[r2SCAN and r2SCAN+rVV10] Tl₃AsSe₃ [R3m]: static relative permittivity = 23.9; vs lab value: static permittivity 34.5
[r2SCAN] Pt₂As [P6₃/mmc]: EFG Vzz (As) = 0.82 ×10²¹ V/m², (Vxx − Vyy)/Vzz at the As site = 0.00, As NQCC (absolute value) = 6.17 MHz, maximum arsenic nuclear quadrupole resonance (NQR) frequency = 3.09 MHz
[vdW-DF2] LaLu₃S₈ [P1]: cell volume per atom = 24.6 Å³ per atom
[PBEsol] ordered Cs₀.₇₅Rb₀.₂₅Au [Pm3̄m]: lowest zone-center optical phonon frequency (negative if imaginary) = 12.71 1/cm, mean high-frequency relative permittivity = 4.173, directionally averaged long-wavelength refractive index = 2.043, optical birefringence (extraordinary minus ordinary) = 0.000
[r2SCAN] MgZr₆Bi [Amm2]: partial DOS of Zr 4d states at EF per eV and Zr atom = 1.04, partial DOS of Bi 6s states at EF per eV and Bi atom = 0.019, partial DOS of Bi 6p states at EF per eV and Bi atom = 0.14
[r2SCAN+U] MnInO₃ [P1̄]: band gap pressure coefficient = -11.7 meV/GPa, calculated volume deformation potential of the band gap aV = 1.87 eV, calculated direct-gap volume deformation potential aV = 1.45 eV, log-log slope of magnetic moment versus volume = 0.26, bulk modulus (K) = 160 GPa
[r2SCAN] RhPdPt₁₄ [Amm2]: average QTAIM charge of Rh = 0.30 e, average QTAIM charge of Pd = 0.15 e, average QTAIM charge of Pt = -0.03 e
[r2SCAN+rVV10 with HSE06 band edges] tetragonal TaO₂(110)/orthorhombic Mg₂PN₃(100) (remark: this method failed a lab check: a barrier's change between two metals on one substrate): electron injection barrier = 3.37 eV, hole injection barrier = 1.78 eV
[r2SCAN] Ti₃B₄ (101) surface [Immm], Ti termination above B and B and, on the other side, B termination above Ti and B: mean surface excess energy per unit area = 3.94 J/m2, mean tensile surface stress averaged over in-plane directions = 3.3 N/m
[HSE06] Ho₂TeSe₂ [Immm] (remark: 4f levels left out): calculated bandgap energy = 2.03 eV
[r2SCAN] Ba₆Sr₃Ir [Cmcm]: ΔE_hull = 26 meV atom⁻¹, cohesive energy = 2.58 eV per atom, density ρ = 3.71 g cm⁻³, formation energy with SOC = -0.090 eV per atom
[PET-MAD-S 1.6 (machine-learned potential)] RbC₂N₂Br [C2/m]: lowest zone-center optical phonon frequency (negative if imaginary) = -60.03 1/cm
[r2SCAN+rVV10 with HSE06 band edges] ottemannite Sn2S3 [Pnma]: p-type Fermi-level pinning energy relative to the valence band maximum = -0.06 eV, n-type doping limit below the CBM = -0.08 eV
[r2SCAN] LaRu₂Si₂ (001) surface [I4/mmm], Si termination above 2 Ru: work function φ = 4.95 eV
[r2SCAN+rVV10] BiHg4GaS4 [F-43m]: density ρ = 5.77 g cm⁻³, energy relative to competing phases = 313 meV atom⁻¹, cohesive energy = 2.15 eV per atom, electronic density of states at the Fermi level N(EF) = 0.02 per eV per atom
[PBEsol] TiIr₃Ga₂ [P4/mmm], at 5 GPa: ν (Hill average) = 0.334, speed of sound (longitudinal, polycrystalline) = 5.149 km/s, polycrystalline shear wave velocity = 2.574 km/s, Debye characteristic temperature from elastic data = 358.6 K
[r2SCAN] MoNiP [P-62m]: density ρ = 8.47 g cm⁻³, energy relative to competing phases = -43 meV atom⁻¹, cohesive energy = 5.14 eV per atom, electronic density of states at the Fermi level N(EF) = 0.79 per eV per atom; vs lab value: density 8.26 g/cm³ (ordered Fe2P (C22) type, measured density)
[r2SCAN+rVV10] LiAgPbBr₄ [Imma]: EFG Vzz (Pb) = -5.91 ×10²¹ V/m², (Vxx − Vyy)/Vzz at the Pb site = 0.16
[r2SCAN] Mg2Ir2Sn [C2/c]: ⟨V_Bader⟩(Mg) = 6.2 Å^3, ⟨V_Bader⟩(Ir) = 29.9 Å^3, ⟨V_Bader⟩(Sn) = 21.8 Å^3
[r2SCAN + spin-orbit coupling] Hg2Cd2ZnSe5 [I-4m2], electrons (remark: The undoped crystal's own electrons and holes change the coefficient by 10 μV/K or more up to 10¹⁸ per cm³ at 600 K and up to 10¹⁸ at 900 K, and the second set's often at heavier doping and lower temperature too. Those values hang on the gap, and on giving electrons and holes the same relaxation time. r2SCAN usually makes a gap too narrow. HSE06 gives these bands a gap of 0.68 eV): Seebeck coefficient at 600 K and a carrier concentration of 1e+18 cm⁻³ = -184 μV K⁻¹, Seebeck coefficient at 600 K and a carrier concentration of 1e+19 cm⁻³ = -90 μV K⁻¹
[r2SCAN shifted to the HSE06 gap] AgPt2Se4 [P2/m]: n∞ = 3.90, high-frequency dielectric constant = 15.2, refractive index at 589 nm = 4.61, static electronic birefringence = 0.245, 589 nm birefringence = 0.657, direct absorption onset at α = 1 μm⁻¹ = 1.14 eV
[r2SCAN] Pu₂Cl₂F₃ [C2/m]: electron effective mass along a direction 4° from [001] = 11 m_0
[a learned potential] amorphous Si₀.₆₆Y₀.₂₆Ti₀.₀₈O₁.₈₇: density ρ = 3.034 g cm⁻³, number density = 69.545 atoms/nm³, coordination number averaged over all cations = 4.681
[r2SCAN+rVV10] NdOF [P6̄2m]: cell volume per atom = 13.5 Å³ per atom; vs lab value: NdOF (R-3m): volume 14.74 Å³/atom (diffraction)
[r2SCAN+D3(BJ)] Sc₂Se₃ [C2/m] (remark: without LO-TO splitting): ω_max(Γ) = 306 1/cm
[r2SCAN] Ca₂Ni₂Rh [Immm]: room-temperature resistivity = 14.0 micro-ohm cm
[r2SCAN] GeSiO4 [I-4]: high-frequency dielectric constant = 2.38, min. optical phonon freq. (Γ point) = 154 1/cm, highest phonon frequency at Γ with the non-analytical term correction = 1115 1/cm, average frequency of the IR-active modes = 330 1/cm
[r2SCAN + spin-orbit coupling] InTaO₄ [C2/m], n-type carriers: Seebeck coefficient at 600 K and a carrier concentration of 1e+18 cm⁻³ = -545 μV K⁻¹, Seebeck coefficient at 600 K and a carrier concentration of 1e+19 cm⁻³ = -348 μV K⁻¹, Seebeck coefficient at 600 K and a carrier concentration of 1e+20 cm⁻³ = -167 μV K⁻¹, Seebeck coefficient at 600 K and a carrier concentration of 1e+21 cm⁻³ = -60 μV K⁻¹
[r2SCAN] CoPd4Pt5 [P4/mmm] (remark: metallic, and in good metals electrons carry most of the heat): K/μ = 3.19, vl = 4.40 km/s, vt = 2.07 km/s, Debye sound velocity vD = 2.33 km/s, θD = 283 K, theoretical minimum κL = 0.79 W/m-K
[r2SCAN] RbFeTiS₃ [Cmcm]: cell volume per atom = 21.6 Å³ per atom
[MACE-MPA-0 (machine-learned potential)] Ni₂Cu₄Al₇Sn [Pm] (remark: without LO-TO splitting): ω_max(Γ) = 345 1/cm
[HSE06] BaPd₂SbAs [I4/mmm]: calculated Eg^SOC = 0.00 eV